MnSbF4 in I41/amd / r2SCAN+U / maximum integrated spin magnetization within an atomic sphere: 4.08 μB
Zr2I3Cl3 in No. 38 / r2SCAN+rVV10 / ΔH_f: -1.6 eV per atom
C5H4N2Se2 in No. 11, +2% biaxial strain in the (010) plane / HSE06+D3(BJ) / cell volume per atom: 12 Å³ per atom
Sr3ScP3 in No. 14, P interstitial / r2SCAN+rVV10 with HSE06 band edges (remark: further charges may be stable) / (4+/3+) CTL above the VBM: 0.06 eV / (4+/3+) CTL below the CBM: 2.29 eV / (3+/+) CTL above the VBM: 0.41 eV / (3+/+) CTL below the CBM: 1.94 eV / (+/-) CTL above the VBM: 0.90 eV / (+/-) CTL below the CBM: 1.45 eV
Ag2CuAsO4 in No. 1 / r2SCAN+rVV10 / cell volume per atom: 13 Å³ per atom
B4PAs2Sb in No. 25 / GGA-PBEsol / m_h* (harmonic average over directions): 0.239 m₀ / arithmetic mean of the Voigt and Reuss shear moduli: 118.8 GPa / polycrystalline Young's modulus (Hill): 276.2 GPa / Poisson's ratio (Voigt–Reuss–Hill average): 0.162 / Vickers hardness (empirical model): 17.95 GPa
Mg5Pt2Ag in Pbam / r²SCAN / mean Bader effective charge Q_B of Mg: 1.54 e / mean Bader effective charge Q_B of Pt: -2.89 e / mean Bader effective charge Q_B of Ag: -1.93 e
La2Si2O7 in P1, interstitial H, in the growth that favours it most / r2SCAN with HSE06 band edges / formation energy (E_F = E_g/2): 1.00 eV
Ti2CoNiIr2Al2 in No. 115 / r²SCAN / ΔH_f: -0.9 eV per atom
Ru-1212 (RuGd-1212) in No. 127 / r2SCAN+U / maximum integrated spin magnetization within an atomic sphere: 6.89 μB / average spin splitting within 1 eV below the valence band maximum: 0.009 eV / mean spin splitting ⟨ΔE_s⟩ of the empty bands (lowest 1 eV): 0.033 eV; vs experiment: Sr2GdCu2RuO8 (P4/mmm): ordered moment = 7 μB (for Gd, along c)
FeV2Te4 in No. 12 / r²SCAN / net magnetization: 1.1 μB per atom
Ti5Ta2Mo5 in No. 12 / r²SCAN / Fermi-level DOS projected onto Ti 3d orbitals (per eV per Ti atom): 1.29 / Fermi-level DOS projected onto Ta 5d orbitals (per eV per Ta atom): 1.05 / Fermi-level DOS projected onto Mo 4d orbitals (per eV per Mo atom): 0.79
anatase titanium(IV) oxide in No. 141, -0.5% uniaxial strain along [100] / HSE06+BSE / ground-state direct-exciton binding energy: 0.362 eV / lowest bright exciton energy: 3.686 eV / photon energy at which the absorption coefficient reaches 10 μm⁻¹: 3.539 eV / reflectance at 589 nm: 19.17 % / 589 nm refractive index: 2.558; vs experiment: TiO2 (I41/amd): exciton binding = 0.18 eV (for the direct exciton, relative to the direct gap, at 20 K, by photoemission and ellipsometry, on an n-doped single crystal); unstrained TiO2 (anatase, I41/amd): refractive index = 2.52 (powder, pigment)
CuAu-ordered Ga2AsP, n-type carriers / PBEsol on HSE06 bands / conductivity effective mass along a at 300 K: 0.48 m₀ / m*_cond (∥ c, 300 K): 0.24 m₀
InSb-IV in Cmcm, at 300 K / r2SCAN+rVV10 (remark: metallic, and in good metals electrons carry most of the heat; the lattice part leaves out scattering by electrons, so may be too high) / Wiedemann–Franz estimate of the electron thermal conductivity in r2SCAN at 300 K: 26 W/mK / κ_L along a: 3.1 W/mK / lattice contribution to the b-axis thermal conductivity: 1.8 W/mK / κ_L along c: 0.54 W/mK; vs experiment: InSb (F-43m): thermal conductivity = 0.16 W/(cm K) (300 K, lattice part, n-type); InSb (sphalerite, F-43m): thermal conductivity = 16 W/(m K) (300 K)
Cu5ZnIn2 in No. 123 / r²SCAN / mean Bader effective charge Q_B of Cu: -0.15 e / mean Bader effective charge Q_B of Zn: 0.15 e / mean Bader effective charge Q_B of In: 0.30 e
gadolinium(III) hydride in No. 194 / r²SCAN / ΔH_f: -0.7 eV per atom
LuAuTe2 in No. 166 / r²SCAN / ρ: 9.340 g/cm3 / mean nearest-neighbor separation: 3.025 angstrom / cell length a: 4.334 angstrom / length of lattice vector c: 20.57 angstrom / mean distance between the lutetium site and the 6 closest atoms: 3.050 angstrom
lead(II) zirconate in No. 99, n-type carriers / r2SCAN with spin–orbit coupling / maximum S²σ/τ at 300 K: 2.5 ×10¹⁰ W/(m K² s) / maximum S²σ/τ at 600 K: 6.9 ×10¹⁰ W/(m K² s) / maximum S²σ/τ at 900 K: 12 ×10¹⁰ W/(m K² s)
Ca2Rh5B4 in No. 69, neutral Ca vacancy, Ca-rich / r²SCAN / E_f (unrelaxed): 3.93 eV / change in net magnetisation: 0.0 μB
CaY2Sn2 in No. 127 / r²SCAN / N(E_F) including spin-orbit coupling: 0.39 per eV per atom
zinc metagermanate ilmenite, at 600 K / r²SCAN / κ_L along a: 5.2 W/mK / lattice contribution to the b-axis thermal conductivity: 5.2 W/mK / κ_L along c: 3.5 W/mK
Re3S2Se2Te2 in P3m1 / rev-vdW-DF2 / DOS within ~0.2 eV of E_F: 0.953 states/eV per atom
scheelite strontium tungsten oxide in No. 88 / r2SCAN+U / net magnetization: 0.0 μB per atom